First-principles data

| crystal | symmetry | system | theory | remark | result | experiment |
|---|---|---|---|---|---|---|
| Eu3(BO3)2 | C2/c | - | r²SCAN | - | electron effective mass at 16° from [10−1] 0.61 m0; b-axis electron effective mass 0.78 m0; electron effective mass at 4° from [101] 0.81 m0 | - |
| PdNdKO3 | No. 12 | - | r²SCAN shifted to the HSE06 gap | - | refractive index (589 nm, 3° from c) 2.03; n (λ = 589 nm, E nearly ⊥ bc) 2.29; real part of the refractive index for E ∥ b at 589 nm 2.41 | - |
| potassium trivanadate | No. 11 | hole carriers | r²SCAN + SOC | The holes are so heavy that they may hop rather than move in bands, which the calculation assumes | maximum S²σ/τ at 300 K 8.8 ×10¹⁰ W/(m K² s); maximum S²σ/τ at 600 K 12 ×10¹⁰ W/(m K² s); maximum S²σ/τ at 900 K 14 ×10¹⁰ W/(m K² s) | - |
| HgAgNi8La4Sb6 | No. 121 | - | WC | doubtful: it includes the strain energy of another functional's geometry | E_f -0.6 eV atom⁻¹ | - |
| Ni2CaO4 | No. 13 | neutral missing O atom, 4g site at (0.3, 0.18, 0.59), under O-rich conditions | r²SCAN+U | - | change in total magnetic moment 0.0 Bohr magnetons | - |
| Fe2BaSe4 | No. 87 | - | r²SCAN | - | distance between the nearest iron and selenium atoms 2.35 Å; distance between the nearest barium and selenium atoms 3.44 Å | - |
| PdCaBa2O6 | No. 225 | - | r²SCAN | - | magnetic moment on the palladium atom 0.50 Bohr magnetons; magnetic moment on the oxygen atom 0.21 Bohr magnetons | - |
| Lu3AlO6 | Cmc21 | interstitial Lu | DD-RSH-CAM | - | (+1/+3) defect level above the top of the valence band 5.07 eV; (+1/+3) defect level below the bottom of the conduction band 2.17 eV; (0/+1) defect level above the top of the valence band 6.73 eV; (0/+1) defect level below the bottom of the conduction band 0.52 eV; (-2/0) defect level above the top of the valence band 6.80 eV; (-2/0) defect level below the bottom of the conduction band 0.45 eV | - |
| C28H28CoN2O6 | No. 2 | - | r²SCAN+rVV10 | - | electron effective mass at 12° from the a axis 2.6 m0; me* at 20° from c 5.2 m0; electron effective mass at 5° from the normal to the ac plane 30 m0 | - |
| RuTm3 | No. 62 | - | r²SCAN | - | elastic constant C11 109 GPa; elastic constant C12 52.5 GPa; elastic constant C13 57.7 GPa; elastic constant C22 109 GPa; elastic constant C23 41.5 GPa; elastic constant C33 108 GPa | - |
| Rh2TiHf | No. 123 | - | r²SCAN | - | atomization energy per atom with SOC 6.11 eV atom⁻¹ | - |
| Bi4As2S3 | P-3m1 | - | r²SCAN+rVV10 | has imaginary modes; without LO-TO splitting | highest-frequency Γ mode without LO–TO splitting 245 cm⁻¹ | - |
| Bi4In2SrBa2 | No. 12 | - | r²SCAN+rVV10 | - | shear modulus G 15.1 GPa; Young's modulus 38.7 GPa; Poisson ratio (ν) 0.28; ρ_calc 7.33 g cm⁻³; bulk modulus under hydrostatic loading 28.0 GPa; Ranganathan–Ostoja-Starzewski anisotropy index 1.5 | - |
| AgPdY2 | No. 11 | - | r²SCAN | - | absorptive part of the interband relative permittivity at 0.5 eV 56; absorptive part of the interband relative permittivity at 0.75 eV 53; absorptive part of the interband relative permittivity at 1 eV 35; absorptive part of the interband relative permittivity at 1.25 eV 25; absorptive part of the interband relative permittivity at 1.5 eV 18; absorptive part of the interband relative permittivity at 2 eV 12 | - |
| OsTl2KBr8 | No. 10 | - | r²SCAN+rVV10 | - | calculated bandgap energy 0.1 eV | - |
| rock-salt zirconium(III) nitride | No. 225 | Rh-on-Zr substitution, 1 in every 16 substituted | HSE06 | doubtful | substitutional energy 4.3 eV | - |
| Co6Zr5Mg | No. 71 | - | r²SCAN | - | bulk modulus 129 GPa | - |
| monoclinic chromic chloride | - | - | LAK | - | calculated smallest valence-to-conduction band separation at the same k-point 2.75 eV | optical gap 3.1 eV (monoclinic layered, optical transmission) |
| TaRu3 | P63/mmc | 99Ru Mössbauer spectrum | r²SCAN | - | isomer shift at Ru nuclei with respect to a metallic Ru absorber 0.00 mm/s; Ru quadrupole interaction eQV_zz 0.18 mm/s; principal EFG component Vzz at the Ru site 2.32 ×10²¹ V/m²; asymmetry parameter of the electric field gradient at Ru 0.46 | - |
| Mg2SnGeP4 | I-4 | Mg vacancy, site 2a at 0 0 0, in the growth that favours it most | r²SCAN with HSE06 band edges | - | ΔEf(q = +4) with the Fermi energy at the VBM 1.46 eV; ΔEf(q = +3) with the Fermi energy at the VBM 1.39 eV; ΔEf(q = +2) with the Fermi energy at the VBM 1.37 eV; ΔEf(q = +1) with the Fermi energy at the VBM 2.06 eV; ΔEf(q = -1) with the Fermi energy at the VBM 3.75 eV; ΔEf(q = -2) with the Fermi energy at the VBM 4.74 eV | - |
| BeK2S2 | No. 72 | (011) facet | r²SCAN | - | surface energy 0.3 J m-2 | - |
| zinc-blende InP | F-43m | Ti on In's site, in the growth that favours it most | r²SCAN+rVV10 with HSE06 band edges | - | formation energy ΔEf with the Fermi level at the center of the bandgap 1.71 eV | - |
| RuCr2 | No. 227 | - | r²SCAN | - | bulk modulus 274 GPa | - |
| TiO2 (101) (I41/amd) grown on SiO2 (110) (I-42d) | - | - | r²SCAN+rVV10 | - | shortest film–substrate distance 1.65 Å | - |